Simulation summary

| crystal | symmetry | system | method | remark | result | measured |
|---|---|---|---|---|---|---|
| FePt₆Y | P4/mmm | - | r²SCAN | - | formation energy from the elements -0.66 eV/atom | - |
| KScSe4 | P4/nbm | - | r2SCAN+rVV10 | - | hull distance 28 meV per atom; cohesive energy E_c 3.89 eV/atom; density ρ 4.49 g/cm3 | - |
| Ga₂Hf₂VZn₂Zr | C222 | - | GGA-PBEsol | - | formation energy from the elements -0.28 eV/atom | - |
| Cl₄Cs₂RbTl | I4/mmm | - | GGA-PBEsol | - | softest optical mode frequency at q = 0 (negative if unstable) -52.92 cm^-1 | - |
| K2CuPt2O6 | C2/m | - | HSE | - | largest sphere-integrated Cu moment magnitude 0.76 Bohr magnetons | - |
| RbS₅Ta | P2₁/c | - | r2SCANh | without LO-TO splitting | highest Γ-point phonon frequency 534 cm^-1 | - |
| Ba₄P₄Ti | P-43n | - | r2SCAN+rVV10 and r2SCAN | - | Fröhlich α (electrons) 1.60; stabilisation energy of the electron polaron 48 meV; polaron-renormalized electron effective mass 1.3 mₑ; Fröhlich polaron coupling constant for holes 1.83; polaron binding energy E_p (holes) 55 meV; m* (hole polaron) 1.9 mₑ | - |
| K4TlBr5 | Immm | - | r2SCAN+rVV10 | - | hull distance 6 meV per atom; cohesive energy E_c 3.11 eV/atom; density ρ 3.59 g/cm3; formation enthalpy with spin-orbit coupling -1.749 eV/atom | - |
| I₆InLi₂Sb | R-3 | - | r2SCAN+rVV10 | - | theoretical direct band gap 1.46 eV; theoretical E_g (with SOC) 1.17 eV | - |
| Br₁₀La₆Tc | P-1 | - | r2SCAN+rVV10 | - | formation energy from the elements -1.85 eV/atom | - |
| Ca2Pd6Te | C2/m | - | r²SCAN | - | shortest Pd–Te bond length 2.58 Å; shortest Ca–Pd bond length 2.98 Å | - |
| CuIn₂Ni | P-6m2 | - | BEEF-vdW | - | V/N 18.1 Å³ per atom | - |
| Al₂Fe₉Nb | P4/mmm | - | r2SCAN with spin–orbit coupling | - | total spin magnetisation (μ₀M_spin) 1.53 T | - |
| AgNaNpSe₃ | Cmcm | - | r2SCAN+rVV10 | - | magnitude of the spin contribution to the neptunium magnetic moment in the presence of SOC 2.93 Bohr magnetons | - |
| Pt₂ScZn₃ | P6/mmm | (0001) plane strained biaxially by -0.5% | N12 | - | density of states within about 0.2 eV of the Fermi energy 0.567 states/eV per atom; strain-induced change in total energy 0.701 meV per atom; direction-averaged in-plane stress σ_ip (positive for tension) -1.214 GPa | - |
| AgBi₃Br₂O₄ | Amm2 | (110) surface, 3.9 Å thin film | HSE12 | doubtful: it includes the strain energy of another functional's geometry | surface energy σ 0.41 J m-2 | - |
| Lu2MnS4 | Fd-3m | neutral Mn vacancy, Mn-rich | r²SCAN | - | defect formation energy without geometry optimisation 4.92 eV | - |
| Pt₉Sn₂Zn | P4/mmm | - | r²SCAN | - | unscreened Drude plasma energy 2.81 eV; smallest principal value of unscreened ħω_p 2.05 eV; lowest plasmon frequency 22.72 eV; solar absorptivity of the opaque material 39 %; T_vis of a 10 nm film 10 %; width of the hyperbolic frequency range 0.00 eV | - |
| o'-P2O5 | Pnma | N on O's site, site 4c at 0.23 0.25 0.01 | r2SCAN+rVV10 with HSE06 band edges | further charges may be stable | ZPL (e⁻ capture at q = 0) 5.13 eV; relaxation energy E_rel (electron capture, initial charge 0) 1.22 eV; average phonon energy for electron capture in charge state 0 99 meV; lower bound on the Huang–Rhys factor S for electron capture in charge state 0 12.3; classical electron capture barrier ΔE_b (initial charge 0) 3.12 eV; free-to-bound emission peak (radiative electron capture, initial q = 0) 3.91 eV | - |
| BaGaGeNSr | P2₁/m | mobile holes (h⁺) | r2SCAN with spin–orbit coupling | The undoped crystal's own electrons and holes change the coefficient by 10 μV/K or more up to 10¹⁹ per cm³ at 300 K, up to 10²⁰ at 600 K and up to 10²⁰ at 900 K, and the second set's often at heavier doping and lower temperature too. Those values hang on the gap, and on giving electrons and holes the same relaxation time. r2SCAN usually makes a gap too narrow. HSE06 gives these bands a gap of 0.37 eV | thermoelectric power at 300 K and a carrier density of 1e+18 cm⁻³ 169 μV K⁻¹; thermoelectric power at 300 K and a carrier density of 1e+19 cm⁻³ 244 μV K⁻¹; thermoelectric power at 300 K and a carrier density of 1e+20 cm⁻³ 107 μV K⁻¹; thermoelectric power at 300 K and a carrier density of 1e+21 cm⁻³ 11 μV K⁻¹ | - |
| zinc telluride | P6₄22 | uniaxial strain ε = -1.6% along [1-100] | r²SCAN | - | V/N 25.7 Å³ per atom | unstrained ZnTe (F-43m): volume = 28.08 Å³/atom (diffraction) |
| calcite-type gallium borate | - | structure from r2SCAN relaxation | r2SCAN with spin-orbit coupling | - | theoretical direct band gap 5.03 eV | - |
| niobium monotelluride | P-6m2 | - | PBEsol+DMFT | - | largest long-lived d-shell local moment in the paramagnetic state 0.162 Bohr magnetons; max. instantaneous d moment 1.799 Bohr magnetons; quasiparticle mass enhancement factor m*/m_b 1.156 | - |
| La₃NPd | Pnma | - | r²SCAN | - | Drude plasma frequency 2.35 eV; rms band velocity at the Fermi level 2.44 ×10⁵ m/s; product of resistivity and mean free path 23.2 ×10⁻¹⁶ Ω m²; plasma frequency along the direction where it is lowest 2.12 eV; largest intraband plasma frequency 2.49 eV; figure of merit ρλ along the optimal transport axis 21.1 ×10⁻¹⁶ Ω m² | - |